Simulation summary

| compound | space group | case | theory | remark | result | experiment |
|---|---|---|---|---|---|---|
| trigonal AlBNP | P3m1, trigonal | - | DFT-PBEsol | - | minimum optical phonon frequency ω_min at the Γ point (imaginary modes negative) 177.7 1/cm; isotropic average of the lattice thermal conductivity tensor at 300 K 193.2 W m⁻¹ K⁻¹; κ_ph(300 K) perpendicular to the c axis 229.2 W m⁻¹ K⁻¹; c-axis lattice thermal conductivity at 300 K 121.3 W m⁻¹ K⁻¹; mean phonon thermal conductivity κ_ph at 300 K, excluding phonon-isotope scattering 197.6 W m⁻¹ K⁻¹ | - |
| hexagonal close-packed rhenium | - | (0001) in-plane biaxial strain of +2.4%, no out-of-plane cell relaxation | PET-OMAD-S (machine-learned potential) | - | minimum optical phonon frequency ω_min at the Γ point (imaginary modes negative) 102.6 1/cm | - |
| monoclinic CoInLi2O4 | C2/m, monoclinic | - | DFT-HSE06 | - | calculated E_g (direct) 4.51 eV; mass density 5.55 g/cm3 | - |
| YNpN2 | P4/nmm | - | DFT-r2SCAN | the magnetic order is undecided | maximum local magnetic moment 2.96 μ_B; magnetisation μ_0M 0.69 T; absolute spin polarisation at the Fermi level 50 %; energy of the lowest non-ferromagnetic order relative to the ferromagnetic state 0.0 meV per magnetic atom | - |
| cubic boron arsenide | - | at 12 GPa | DFT-PBEsol | - | B_0 187 GPa | BAs (zinc blende, F-43m) at ambient pressure: bulk modulus = 148 GPa |
| ZnMnFe4O8 | F-43m | - | G0W0 from r2SCAN | - | minimum spin-conserving direct band gap (r2SCAN+G0W0) 1.68 eV; spin splitting of the conduction band edge (r2SCAN+G0W0) 1.79 eV; E_g (G0W0/r2SCAN) 1.68 eV; VBM spin splitting from G0W0 with an r2SCAN starting point 0.25 eV | - |
| CuAs2O4 | P42/mbc | - | DFT-r2SCAN | - | calculated E_g (direct) 1.84 eV | - |
| RbNiZrF7 | Amm2 | - | r2SCAN+U | - | magnetic moment 0.00 μB/atom | - |
| YFe4B12 | Immm | no spin | DFT-r2SCAN | - | mass density 4.24 g/cm3; crystal binding energy relative to isolated atoms 5.30 eV per atom; density of states at the Fermi level 0.577 per eV per atom | - |
| YTeBr | Pmmn | - | r2SCAN+D4 | - | exfoliation energy per unit area 9.7 meV Å⁻² | - |
| B2 CoGa | Pm-3m | - | DFT-PBEsol | - | V/N 11.5 Å³ per atom | volume = 11.98 Å³/atom (diffraction) |
| diamond cubic silicon | - | at 6 GPa | DFT-HSE06 | - | calculated direct band gap 3.345 eV | Si (Fd-3m) at ambient pressure: smallest direct gap = 3.4 eV (298 K, at Γ) |
| trigonal Cl6Rb2TiV | P-3m1, trigonal | - | r2SCAN+U+rVV10 | - | magnetic moment 0.00 μB/atom | - |
| YMgPd2As2 | P63/mmc | - | DFT-r2SCAN | - | formation energy from the elements -0.94 eV per atom | - |
| trigonal K2PbS2 | P-3m1, trigonal | - | DFT-HSE06 | - | calculated E_g (direct) 2.87 eV | - |
| tetragonal LiMnN | P4/nmm, tetragonal | - | DFT-HSE06 | - | calculated energy gap 1.95 eV | - |
| cubic trinickel silicide (Ni3Si) | Pm-3m, cubic | at 6 GPa | AM05 | doubtful | density of states within about 0.2 eV of the Fermi energy 0.438 states/eV per atom | - |
| hexagonal CuGeMn | P6_3mc, hexagonal | - | DFT-r2SCAN | - | mass density 7.20 g/cm3; crystal binding energy relative to isolated atoms 3.75 eV per atom; density of states at the Fermi level 0.28 per eV per atom | - |
| MgAl2H8 | P-3m1 | sheet, 3 layers | DFT (LDA) | - | cleavage energy 0.47 J/m² | - |
| β-MgPd3 | Pm-3m, cubic | - | DFT (LDA) | doubtful | mean Fermi velocity ⟨v_F⟩ 3.652 10⁵ m/s | - |
| chalcopyrite CuGaSe2 | I-42d | - | DFT-HSE06 | - | calculated E_g (direct) 1.36 eV; mass density 5.46 g/cm3; signed distance to the hull of all other phases (positive above) -92 meV atom⁻¹ | band gap = 1.68 eV (chalcopyrite, 300 K), density = 5.56 g/cm³ (chalcopyrite) |
| trigonal As2Ga3P | P3m1, trigonal | Sn on the P site, substituted fraction x = 1/4 | DFT-PBEsol | - | substitution energy E_sub 1.69 eV | - |
| wurtzite cadmium selenide | P6_3mc, hexagonal | at 1 GPa | PET-OMAD-S (machine-learned potential) | - | isotropic average of the lattice thermal conductivity tensor at 300 K 6.693 W m⁻¹ K⁻¹; κ_ph(300 K) perpendicular to the c axis 6.263 W m⁻¹ K⁻¹; c-axis lattice thermal conductivity at 300 K 7.553 W m⁻¹ K⁻¹; mean phonon thermal conductivity κ_ph at 300 K, excluding phonon-isotope scattering 6.871 W m⁻¹ K⁻¹ | CdSe (hexagonal, P63mc): thermal conductivity = 6.9 W/(m K) (single crystal, along c, undoped); CdSe (hexagonal, P63mc) at ambient pressure: thermal conductivity = 0.09 W/(cm K); CdSe (hexagonal, point group 6mm, P63mc) at ambient pressure: thermal conductivity = 6.2 W/(m K) (single crystal, in the basal plane, 293 K) |
| rhombohedral AlBN2 | R3m, rhombohedral | biaxially strained by +1.6% in the (0001) plane | optB88-vdW | - | V/N 8.6 Å³ per atom | - |
| tetragonal PbRb | I4_1/acd, tetragonal | treated as non-magnetic | r2SCAN+rVV10 | - | V/N 42.5 Å³ per atom | PbRb (I41/acd): volume = 42.93 Å³/atom (295 K, diffraction) |
| NaCl-type barium selenide | - | - | DFT-PBEsol | - | ν (Hill average) 0.259; longitudinal acoustic velocity (polycrystalline average) 3.737 km/s; shear sound speed (polycrystalline) 2.131 km/s; elastic-constant Debye temperature T_D 215.1 K | - |
| cubic GePtZr | F-43m, cubic | at 3 GPa | DFT-PBEsol | - | minimum optical phonon frequency ω_min at the Γ point (imaginary modes negative) 184.2 1/cm; isotropic average of the lattice thermal conductivity tensor at 300 K 17.44 W m⁻¹ K⁻¹; mean phonon thermal conductivity κ_ph at 300 K, excluding phonon-isotope scattering 18.17 W m⁻¹ K⁻¹ | - |
| hexagonal GaTi2 | P6_3/mmc, hexagonal | - | DFT-PBEsol | - | density of states within about 0.2 eV of the Fermi energy 1.154 states/eV per atom; direction-averaged Drude plasma frequency 3.640 eV; free-carrier plasma energy in the ab plane 2.843 eV; Drude ħω_p (c-axis component) 4.857 eV; ρ × λ (directional average) 10.07 10⁻¹⁶ Ω m²; resistivity–mean free path product in the basal plane 15.15 10⁻¹⁶ Ω m² | - |
| orthorhombic uranyl metavanadate (UV2O8) | Cmm2, orthorhombic | - | DFT-r2SCAN | - | mass density 5.48 g/cm3; signed distance to the hull of all other phases (positive above) 69 meV atom⁻¹; crystal binding energy relative to isolated atoms 6.12 eV per atom | UV2O8 (orthorhombic, Pnma): density = 4.43 g/cm³ (experimental density) |
| orthorhombic Cs2Te5 | Cmcm, orthorhombic | - | r2SCAN+rVV10 | - | formation energy from the elements -0.69 eV per atom | - |
| Ta3WC2 | P3m1 | - | RPBE | - | V/N 13.8 Å³ per atom | - |
| orthorhombic FeRbS2 | Immm, orthorhombic | - | r2SCAN+rVV10 | - | maximum local magnetic moment 3.21 μ_B; magnetisation μ_0M 0.00 T; energy of the lowest non-ferromagnetic order relative to the ferromagnetic state -555 meV per magnetic atom | FeRbS2 (C2/c): ordered moment = 1.83 μB (for Fe) |